Calculated properties

Crystal & Symmetry & Theory & Result & measured \\
\hline
titanium tantalum carbide (TiTa$_{5}$C$_{6}$) & C2/m & r²SCAN & shear modulus 229 GPa; E-modulus 557 GPa & TiTa5C6 (alloy, Fm-3m): Young's modulus = 544 GPa \\
lithium silver bromide (LiAgBr$_{4}$) & C2/c & r2SCAN+rVV10 & computed smallest valence-to-conduction band separation at the same k-point 0.85 eV & - \\